With r2SCAN+rVV10, we obtain for the P2_1 Te2O5(100)/Pnma YCuS2(001) interface an ideal work of separation (W_sep) of 0.922 J m-2, a smallest cross-interface atomic separation of 1.99 Å and an interface dipole potential of 1.17 eV.

Calculations on TlCuThSe3 (Cmcm, orthorhombic) with r2SCAN+rVV10 and r2SCAN yield an electron polaron coupling constant α of 2.65, a conduction-band polaron binding energy of 45 meV, an electron polaron effective mass of 2.2 mₑ and an effective LO phonon energy ħω_LO of 16 meV.

Calculations on a (103) slab of KMgP (P4/nmm, tetragonal) (outermost layer KP, subsurface Mg, from the bulk band edges) with HSE06 hybrid DFT yield a surface ionization potential (IP) of 3.58 eV.

With r2SCAN meta-GGA, we obtain for V2P (Pnma, orthorhombic) a temperature coefficient of resistance (TCR) at 300 K of 0.39 % per K, an electrical resistivity at 77 K of 4.9 micro-ohm cm, a ρ_wire (8 nm, 300 K, best of three axes) of 51 micro-ohm cm, a 300 K current-weighted mean free path of conduction electrons of 2.8 nm, a Drude scattering time τ at 300 K of 7.7 fs and a κ_el at 300 K from the Wiedemann–Franz relation of 15 W/(m·K).

With r2SCAN meta-GGA, we obtain for Sc3Ni4Zn (R-3m) a cell volume per atom of 14.5 Å³ per atom.

With r2SCAN+rVV10, we obtain for Cs3NdTm2Se6 (C2/m, monoclinic) (remark: 4f levels left out) a calculated band gap of 2.09 eV.

With r2SCAN+rVV10, we obtain for Co(0001) on ZrN(110) (rock salt structure) a separation work of 3.28 J m-2, an effective work of adhesion min(W_sep, 2γ_metal) of 3.28 J m-2, a contact angle of 73 degrees and an interface spacing of 2.17 Å.

With r2SCAN meta-GGA, we obtain for C15b LaMgNi4 an average atomic basin volume of lanthanum from Bader analysis of 19.8 Å³, an average atomic basin volume of magnesium from Bader analysis of 6.2 Å³ and an average atomic basin volume of nickel from Bader analysis of 15.7 Å³.

Calculations on Sr2Mg2As3 (C2/m, monoclinic) with HSE06 hybrid DFT yield a calculated minimum direct band gap of 1.10 eV and a calculated band gap including spin-orbit coupling of 1.00 eV.

Calculations on P63/mmc VP(10-10) on P-3m1 Hf2N2S(0001) with r2SCAN+rVV10 (remark: this method failed a lab check: work of separation) yield an ideal work of separation (W_sep) of 1.43 J m-2.

Calculations on Sr2PbO4 (Pbam) with DD-r2SCANH with spin-orbit coupling yield a calculated band gap of 3.45 eV. In the lab, Sr2PbO4 (Pbam) shows an optical gap of 1.75 eV (roughly, at room temperature, by diffuse reflectance, on a powder).

With r2SCAN meta-GGA, we obtain for Y2IrO6 (P2_1/c, monoclinic) a separation of the two highest valence bands in the VBM spin channel of 0.12 eV.

Calculations on AuAg2Sn (P3m1, trigonal) with DFT (PBEsol) yield a cell parameter a of 3.030 Å, a lattice parameter c of 9.470 Å, a density ρ of 11.72 g/cm3 and an average distance from each atom to its closest neighbor of 2.883 Å.

Calculations on single-layer BiOCl contacted by Pb(100) with r2SCAN+rVV10 with HSE06 band edges (remark: this method failed a lab check: a barrier's change between two contacts, against spectra) yield a p-type barrier height of 3.833 eV.

Calculations on conduction electrons in chalcopyrite ZnSiAs2 (I-42d, tetragonal) with HSE06 + spin-orbit coupling yield a Seebeck coefficient α for a doping density of 1e+18/cm³ at 600 K of -586 μV K⁻¹, a Seebeck coefficient α for a doping density of 1e+19/cm³ at 600 K of -390 μV K⁻¹, a Seebeck coefficient α for a doping density of 1e+20/cm³ at 600 K of -207 μV K⁻¹ and a Seebeck coefficient α for a doping density of 1e+21/cm³ at 600 K of -89 μV K⁻¹.

Calculations on NiHf2S4 (Cm, monoclinic) with r2SCAN meta-GGA yield a C44 of 64.1 GPa, a C55 of 53.6 GPa, a C66 of 31.4 GPa, a C15 of -1.3 GPa, a C25 of 2.6 GPa and a C35 of -20.4 GPa.

With HSE06 hybrid DFT, we obtain for Sn_C in C (Fd-3m, cubic) (remark: shallow levels aren't counted) an only thermodynamically stable charge state of 0 e.

Calculations on a (0001) slab of NaBS2 (R-3c, rhombohedral) (outermost layer NaBS2, subsurface NaBS2, from the bulk band edges) with r2SCAN meta-GGA yield a CBM depth below vacuum of 2.60 eV.

With r2SCAN+U, we obtain for BaLa2MnO6 (Cmcm, orthorhombic) a site magnetic moment (max.) of 2.60 μ_B, a saturation magnetization of 0.00 T and an energy of the lowest non-ferromagnetic order relative to the ferromagnetic state of -43.6 meV per magnetic atom.

Calculations on Sr2ZnAl7 (P-4m2, tetragonal) with r2SCAN meta-GGA yield a ρλ product along the least favorable axis of 90.6 ×10⁻¹⁶ Ω m².

With r2SCAN+rVV10, we obtain for Sr2Sc2O5 (P2_1/c, monoclinic) a total magnetic moment per atom of 0.00 Bohr magnetons per atom.

Calculations on a-Y2O3–HfO2 (86.9 mol% Y2O3, 13.1 mol% HfO2) with r2SCAN+rVV10 (remark: a learned potential made the glass) yield an average Hf Born effective charge Z* of 4.80 e, an average O Born effective charge Z* of -2.46 e and an average Y Born effective charge Z* of 3.70 e.

With r2SCAN meta-GGA, we obtain for NiPt12Zn3 (P4/mmm, tetragonal) an average atomic basin volume of nickel from Bader analysis of 9.9 Å³, an average atomic basin volume of platinum from Bader analysis of 16.3 Å³ and an average atomic basin volume of zinc from Bader analysis of 9.7 Å³.

With r2SCAN+rVV10, we obtain for IrZn2 (Cmcm, orthorhombic) a modulus of rigidity (G) of 77 GPa and a tensile modulus of 203 GPa.

Calculations on K2MnV4O12 (P2_1/c, monoclinic) with r2SCAN+U yield a saturation magnetization of 0.19 T.

With r2SCAN+U, we obtain for Bi2NiZrO6 (P21/c) a root-mean-square displacement of Bi along one axis at 0 K of 0.034 Å, a root-mean-square displacement of Ni along one axis at 0 K of 0.040 Å, a root-mean-square displacement of Zr along one axis at 0 K of 0.034 Å and a root-mean-square displacement of O along one axis at 0 K of 0.060 Å.

With r2SCAN with HSE06 band edges, we obtain for La_Ca in petedunnite (CaZnSi2O6) (in the growth that favours it most) (remark: further charges may be stable) a defect formation enthalpy with the Fermi energy at midgap of 0.22 eV.

Calculations on TiMo3Fe8 (P3m1, trigonal) with r2SCAN meta-GGA yield a modulus of rigidity (G) of 104 GPa, a tensile modulus of 262 GPa, a Poisson ratio (ν) of 0.26, a density ρ of 8.26 g/cm3, a bulk modulus −V(∂P/∂V) of 182 GPa and a Ranganathan–Ostoja-Starzewski anisotropy index of 0.05.

Calculations on Al35Si2Sb35 (P31m) with r2SCAN+rVV10 yield a cell volume per atom of 29.0 Å³ per atom.

With optB86b-vdW, we obtain for parascandolaite (KMgF3) a cell parameter a of 4.006 Å. Experiment gives it a = 4.01 Å (E2_1 (perovskite type)).

Calculations on Na hopping between interstitial positions in zinc-blende GaAs (F-43m, cubic) (1+ charge state) with HSE06 hybrid DFT yield an E_m (3D) of 1.01 eV.

With r2SCAN meta-GGA, we obtain for InTi5Se8 (C2/m) an average atomic basin volume of indium from Bader analysis of 28.3 Å³, an average atomic basin volume of titanium from Bader analysis of 10.3 Å³ and an average atomic basin volume of selenium from Bader analysis of 27.9 Å³.